First-principles data

When Ba2AsH (P4/nmm) is calculated with HSE06, the lattice constant a is 4.977 Å, the lattice constant c is 9.250 Å, the crystallographic density D_x is 5.081 g/cm^3 and the mean nearest-neighbour distance is 2.764 Å.
We ran r2SCAN on tetragonal La₂AuCu₂ (P4/mbm, #127) and found that its lattice constant a is 7.611 Å and its lattice constant c is 3.932 Å.
We ran r2SCAN+D3(BJ) on monoclinic C₆Cl₂N₂S₄ (P2₁/c, #14) (at 2 GPa) and found that its lattice constant a is 3.622 Å, its b-axis length is 7.644 Å, its lattice constant c is 15.32 Å, its crystallographic density D_x is 2.366 g/cm^3, its mean nearest-neighbour distance is 1.488 Å and its distance from sulfur to the closest atom in its first coordination shell is 1.626 Å. Experiment gives C6Cl2N2S4 (P21/c) a = 3.85, b = 7.958, c = 15.528 Å (293 K, X-ray diffraction, on the paper's own axes).
When rhombohedral BaBi₂ZrO₆ (R3̄, #148) (at 3 GPa) is calculated with r2SCAN, the lattice constant a is 6.352 Å, the lattice constant c is 14.44 Å, the crystallographic density D_x is 7.330 g/cm^3, the mean nearest-neighbour distance is 2.192 Å, the distance from oxygen to the closest atom in its first coordination shell is 2.104 Å and the distance from O to its farthest first-shell neighbor is 2.104 Å.
When Al substituting for Ga (4-fold site) in Ba2Au4ZnGa3 (C222) (1 in 9) is calculated with r2SCAN, the lattice constant a is 6.607 Å, the b-axis length is 6.609 Å, the lattice constant c is 10.45 Å, the ⟨d_NN⟩ (dopant site, 4-fold coordination) is 2.625 Å and the atomic volume change ΔΩ/Ω_0 is 0.016 %.
When Zn substituting for Al in Sr3Al2Ge4 (C2/m) (1 in 6) is calculated with r2SCAN, the lattice constant a is 12.61 Å, the b-axis length is 4.190 Å, the lattice constant c is 8.885 Å, the ⟨d_NN⟩ (dopant site, 4-fold coordination) is 2.617 Å and the atomic volume change ΔΩ/Ω_0 is -0.403 %.
When triclinic V₃Se₄ (P1̄, #2) (-1.5% uniaxial strain along [001]) is calculated with PBEsol, the lattice constant a is 3.327 Å, the b-axis length is 5.977 Å, the lattice constant c is 6.769 Å, the crystallographic density D_x is 6.580 g/cm^3, the mean nearest-neighbour distance is 2.452 Å and the distance from vanadium to the closest atom in its first coordination shell is 2.408 Å.
We ran r2SCAN on In substituting for Hg (site 1 of 2) in CuHg2AlSe4 (I-4) (1 in 8) and found that its lattice constant a is 5.958 Å, its lattice constant c is 11.49 Å, its ⟨d_NN⟩ (dopant site, 4-fold coordination) is 2.653 Å and its atomic volume change ΔΩ/Ω_0 is 1.040 %.
We ran r2SCAN on orthorhombic Ca₂Pt₂Al (Immm, #71) (-0.75% uniaxial strain along [001]) and found that its lattice constant a is 4.138 Å, its b-axis length is 5.710 Å, its lattice constant c is 8.969 Å, its crystallographic density D_x is 7.794 g/cm^3, its mean nearest-neighbour distance is 2.737 Å and its distance from aluminum to the closest atom in its first coordination shell is 2.522 Å.
We ran PBEsol on L21 Co₂MnGa and found that its lattice constant a is 5.636 Å, its crystallographic density D_x is 8.997 g/cm^3, its mean nearest-neighbour distance is 2.441 Å, its distance from manganese to the closest atom in its first coordination shell is 2.441 Å and its distance from Mn to its farthest first-shell neighbor is 2.441 Å. As measured, it has a = 5.767 Å (Heusler).
We ran HSE06+D3 on triclinic C₁₈H₁₀Cl₂O₂S₂ (P1̄, #2) (+1.5% uniaxial strain along [100]) and found that its lattice constant a is 4.001 Å, its b-axis length is 8.842 Å, its lattice constant c is 11.14 Å, its crystallographic density D_x is 1.668 g/cm^3, its mean nearest-neighbour distance is 1.264 Å and its distance from oxygen to the closest atom in its first coordination shell is 1.224 Å. In experiments on C18H10Cl2O2S2 (P-1), a = 3.861, b = 8.825, c = 11.232 Å (single crystal, 130 K, single-crystal X-ray diffraction, on the paper's own axes).
When auricupride (Cu₃Au) is calculated with LAK, the lattice constant a is 3.818 Å. As measured, it has a = 3.74 Å (ordered cubic).